| compound | space group | case | method | remark | result | experiment |
|---|---|---|---|---|---|---|
| Ga2MnI2Cl6 | C2/m, monoclinic | - | r²SCAN+U+rVV10 | - | Mn local moment 4.51 μB | - |
| Ru6Sc2B | Fm-3m, cubic | - | HSE06 | - | computed band gap 0.00 eV | - |
| Al2MgSr | R3m, rhombohedral | - | HSEsol | - | DOS within ~0.2 eV of E_F 0.526 states/eV per atom; mean Fermi speed 5.542 10⁵ m/s | - |
| Mg3ZnS4 | P4/mmm | - | HSE06@PBE | - | computed band gap 2.02 eV | - |
| Li3NbO4 | P2/c | Li on Nb's site | r²SCAN with HSE06 band edges | - | unpaired electron number in the q = +3 state 1; unpaired electron number in the q = +2 state 0.00; unpaired electron number in the q = +1 state 1; unpaired electron number in the q = 0 state 0.00; unpaired electron number in the q = -1 state 1; unpaired electron number in the q = -2 state 0.00 | - |
| RuKCs2H6 | Fm-3m, cubic | - | LDA | - | softest optical mode frequency at q = 0 (negative if unstable) 68.80 1/cm | - |
| HfScN2 | R-3m, rhombohedral | - | r2SCAN | - | shear modulus 186 GPa; E 444 GPa; Poisson's ratio 0.20; ρ_calc 9.10 g/cm3; K 244 GPa; universal anisotropy index A^U 0.02 | - |
| VSrHTeO6 | P21/c, monoclinic | - | r2SCAN | - | band gap pressure coefficient -26.5 meV/GPa; computed change in band gap per unit volumetric strain 1.19 eV; computed hydrostatic deformation potential of the lowest direct gap (dE/d ln V) 1.15 eV; K 45.0 GPa | - |
| Al2PtPd3La2 | P3m1, trigonal | - | r2SCAN | - | shear modulus 33.4 GPa; E 89.8 GPa; Poisson's ratio 0.34; ρ_calc 8.44 g/cm3; K 92.3 GPa; universal anisotropy index A^U 0.23 | - |
| Mg14CaSb | Amm2, orthorhombic | - | r2SCAN | - | mean atomic volume 23.5 Å³/atom | - |
| CoPt8Cu2 | C2/m | - | r2SCAN | - | Co 3d electron count per atom (filled states) 7.5; occupied Co 3d band center relative to the Fermi level -2.86 eV; Pt 5d electron count per atom (filled states) 9.0; occupied Pt 5d band center relative to the Fermi level -3.46 eV; Cu 3d electron count per atom (filled states) 9.7; occupied Cu 3d band center relative to the Fermi level -2.34 eV | - |
| Zr3ScN3 | Cm, monoclinic | spin-orbit: if heavy | r²SCAN with the coupling to phonons | - | electronic heat capacity coefficient calculated with r2SCAN, after any correction for spin-orbit interaction 6.37 mJ/(mol K²) | - |
| Sr2CaAu4Zn3 | P-4m2 | - | r2SCAN | - | computed energy gap including spin-orbit interaction 0.00 eV | - |
| Nb3RuS6 | P6322, hexagonal | (0001) surface, terminated by half a layer of Ru, with 3 S beneath | r2SCAN | - | WF 4.59 eV | - |
| LaPd5Si2 | Immm | (103) surface, ending in Si over 2 Pd | r2SCAN | - | WF 4.19 eV | - |
| V3Ag2TeS6 | Amm2, orthorhombic | - | r2SCAN | - | interband imaginary permittivity ε″ at 0.5 eV 9.4; interband imaginary permittivity ε″ at 0.75 eV 3.4; interband imaginary permittivity ε″ at 1 eV 3.5; interband imaginary permittivity ε″ at 1.25 eV 8.5; interband imaginary permittivity ε″ at 1.5 eV 11; interband imaginary permittivity ε″ at 2 eV 15 | - |
| Cu3Pd2Sr | P6/mmm, hexagonal | - | r2SCAN | - | shear modulus 45.6 GPa; E 120 GPa; Poisson's ratio 0.31; ρ_calc 8.11 g/cm3; K 104 GPa; universal anisotropy index A^U 0.16 | - |
| amorphous 63Al2O3·37Y2O3 | - | - | r²SCAN+rVV10 | a learned potential made the glass; this method failed its lab check; its conductivities tend to be low | harmonic Allen-Feldman heat conductivity at 300 K 1.04 W/mK; thermal diffusivity κ/(ρc) at 300 K 0.437 mm²/s | - |
| Bi2GaIn9 | P4/mmm, tetragonal | - | r2SCAN | - | stiffness matrix element C11 43.5 GPa; stiffness matrix element C12 41.8 GPa; stiffness matrix element C13 37.8 GPa; stiffness matrix element C33 49.8 GPa; stiffness matrix element C44 8.1 GPa; stiffness matrix element C66 7.0 GPa | - |
| ZnSc2O | R3m | on the lattice of MgSc2O | PBEsol | - | softest optical mode frequency at q = 0 (negative if unstable) 76.77 1/cm | - |
| CuCo3Hf8 | C222, orthorhombic | - | r2SCAN | - | electronic DOS at the Fermi energy 0.78 per eV per atom | - |
| C14H14B2N2NiO8S4 | P-1 | - | r²SCAN+rVV10 | - | mean atomic volume 10.6 Å³/atom | volume 11.35 Å³/atom (298 K, diffraction) |
| PtPd3 | Cmmm, orthorhombic | - | r2SCAN | - | Curie temperature T_C 236 K; magnetic transition temperature (MFA) 295 K; Θ_CW 295 K; magnon band width 672 meV | - |
| α-ferrous sulphate | - | T/K = 300 | r²SCAN+U | - | median mean free path of heat-carrying phonons 15 nm; median v_g (heat carriers) 2.9 km/s; thermal-conductivity-weighted median phonon lifetime 5.0 ps | - |
| orthorhombic perovskite potassium niobium oxide | - | (010) surface, terminated by half a layer of O, with KNbO beneath, from the bulk band edges | r2SCAN | - | surface electron affinity χ 4.32 eV | - |
| Zn3Ag4 | P6/mmm, hexagonal | - | r2SCAN | - | C_abs/V of a small sphere in water (400–700 nm) 15 μm²/μm³; C_abs/V of a small sphere in water (700–1350 nm) 4.1 μm²/μm³ | - |
| niobium(V) iodide (NbI5) | P-1, triclinic | - | HSEsol | - | formation energy per atom -0.50 eV atom⁻¹ | NbI5 (phase not stated): formation enthalpy -64.6 kcal/mol (298 K) |
| AuGeP | C2 | holes | r²SCAN+SOC | The undoped crystal's own electrons and holes change the coefficient by 10 μV/K or more up to 10¹⁸ per cm³ at 600 K and up to 10¹⁹ at 900 K, and the second set's often at heavier doping and lower temperature too. Those values hang on the gap, and on giving electrons and holes the same relaxation time. r2SCAN usually makes a gap too narrow. HSE06 gives these bands a gap of 0.57 eV | maximum S²σ/τ at 300 K 18 ×10¹⁰ W/(m K² s); maximum S²σ/τ at 600 K 55 ×10¹⁰ W/(m K² s); maximum S²σ/τ at 900 K 97 ×10¹⁰ W/(m K² s) | - |
| PdIr2Fe3 | P4/mmm, tetragonal | - | r2SCAN | - | largest sphere-integrated spin magnetic moment 3.30 μB | - |
| AuYTe2 | Ima2, orthorhombic | - | r²SCAN+rVV10 | - | formation energy per atom -1.04 eV atom⁻¹ | - |
| SnCd2Th | P4/mmm, tetragonal | - | r2SCAN | - | Sn 5s electron count per atom (filled states) 1.5; occupied Sn 5s band center relative to the Fermi level -7.23 eV; Sn 5p electron count per atom (filled states) 3.0; occupied Sn 5p band center relative to the Fermi level -2.43 eV | - |
| silver(I) chromate (Ag2CrO4) | Fd-3m, cubic | - | r2SCAN | without LO-TO splitting | maximum zone-center phonon frequency (no LO-TO splitting) 838 1/cm | - |